First-principles data

formula, symmetry, case, functional, result, expt.
ordered Sn0.5Ge0.4Si0.1, Imm2, -, PET-OMat-S (machine-learned potential), min. optical phonon freq. at Γ (imag. as negative) 35.95 1/cm, -
Zn2Ca2SeS3, C2, -, BEEF-vdW, calculated band gap 2.41 eV, -
Al8Cr5, R3m, -, r2SCAN+SOC, spin magnetization μ₀M 0.11 T, -
Li4BH10N3, I2_13, -, DFT (r2SCAN), EFG V_zz (B) -0.063 ×10²¹ V/m²; electric field gradient asymmetry η at the boron nucleus 0.00; size of the B NMR quadrupolar coupling C_Q 0.061 MHz; highest pure quadrupole resonance frequency of boron 0.031 MHz; EFG V_zz (N) -7.45 ×10²¹ V/m²; electric field gradient asymmetry η at the nitrogen nucleus 0.81, -
Pt6NbLi, P4/mmm, -, DFT (r2SCAN), Fermi-level density of states 0.66 per eV per atom, -
C10H8Cl2HgN2S2, C2/c, -, r2SCAN+rVV10, conduction-band effective mass along b 5.1 mₑ; m_e* along [101] 7.3 mₑ; effective mass m_n* for electrons 9° away from [10−1] 7.6 mₑ, -
GaPt5Mg2B2, P4/mbm, -, DFT (r2SCAN), ρλ product along the least favorable axis 24.7 ×10⁻¹⁶ Ω m², -
Ca2Au, C2/m, -, DFT (r2SCAN), "ε″ (interband, 0.5 eV) 58; ε″ (interband, 0.75 eV) 51; ε″ (interband, 1 eV) 29; ε″ (interband, 1.25 eV) 18; ε″ (interband, 1.5 eV) 12; ε″ (interband, 2 eV) 6.1", -
4H-GeC, -, -3% axial strain in the [0001] direction, LMBJ, reciprocal of the direction-averaged inverse hole effective mass 0.421 mₑ, -
TaFeNi2O6, R3, -, DFT (PBEsol), enthalpy of formation -1.58 eV atom⁻¹, -
Au4PtY5, P4/mmm, -, DFT (r2SCAN), Y 4d PDOS per atom integrated over occupied states 2.1; centre of gravity of the occupied Y 4d states with respect to the Fermi energy -2.69 eV; Pt 5d PDOS per atom integrated over occupied states 9.0; centre of gravity of the occupied Pt 5d states with respect to the Fermi energy -3.40 eV; Au 5d PDOS per atom integrated over occupied states 9.6; centre of gravity of the occupied Au 5d states with respect to the Fermi energy -5.06 eV, -
C14H12N2O3, P-1, -, r2SCAN+rVV10, E_hull 198 meV per atom; E_coh 5.18 eV atom⁻¹; volumetric mass density 1.56 g/cm3, -
Ta7S, P4/nmm, -, r2SCAN+rVV10, volumetric mass density 15.35 g/cm3; E_coh 7.95 eV atom⁻¹; density of states at the Fermi level 0.88 per eV per atom, -
Ca2AsN3, Cmc2_1, -, DFT (r2SCAN), magnetic moment per atom 0.00 μ_B/atom, -
Ba3CrS5, P63/mcm, -, DFT (r2SCAN), "largest local moment 2.72 μ_B; magnetization 0.00 T; magnitude of the spin polarisation P at the Fermi energy 0.00 %; lowest energy among non-FM spin configurations, referenced to FM -35 meV per magnetic atom", "Ba3CrS5 (hexagonal, dimerized face-sharing CrS6 chains, P-62c): ordered moment 1.03 μB (for Cr, 4 K, neutron powder diffraction)"
wakefieldite (VCeO4), -, evaluated at temperature T = 600 K, r2SCAN+U, heat-carrier mean free path (median) 16 nm; median speed of heat-carrying phonons 3.2 km/s; median relaxation time τ of the heat carriers 4.3 ps, -
anatase-type SnO2, I4_1/amd, -, DFT (r2SCAN), EFG V_zz (Sn) -2.06 ×10²¹ V/m²; electric field gradient asymmetry η at the tin nucleus 0.00; EFG V_zz (O) -9.65 ×10²¹ V/m²; electric field gradient asymmetry η at the oxygen nucleus 0.37; size of the O NMR quadrupolar coupling C_Q 5.97 MHz; highest pure quadrupole resonance frequency of oxygen 1.75 MHz, -
GaV3, P4/mmm, -, DFT (r2SCAN), magnetic moment per atom 0.00 μ_B/atom, -
Zn7CaO8, P3m1, ε_biax = +2.25% in the (10-10) plane, rigid-ion Morse (force field), volume 12.5 Å3/atom, -
AlZr2Sc, I-4m2, -, PET-OMAD-S (machine-learned potential), min. optical phonon freq. at Γ (imag. as negative) 134.6 1/cm, -
Nb2BaO6, Pbam, "Ru-on-Nb substitution (RuNb), substitution level 1/8", DFT (PBEsol), calculated gap between the highest occupied and lowest unoccupied levels 0.665 eV, -
AlInSrTe4, P4/nbm, -, r2SCAN+rVV10, vib. free energy (50 K) 22 meV per atom; vib. free energy (100 K) 14 meV per atom; vib. free energy (200 K) -14 meV per atom; vib. free energy (298 K) -53 meV per atom; vib. free energy (600 K) -219 meV per atom; vib. free energy (1000 K) -497 meV per atom, -
GaFe4Sb12, Im-3, -, DFT (r2SCAN), avg. Bader vol. (Fe) 13.5 Å^3; avg. Bader vol. (Ga) 22.0 Å^3; avg. Bader vol. (Sb) 26.3 Å^3, -
Bi14Cd8Ba11, C2/m, -, DFT (r2SCAN), enthalpy of formation -0.83 eV atom⁻¹, -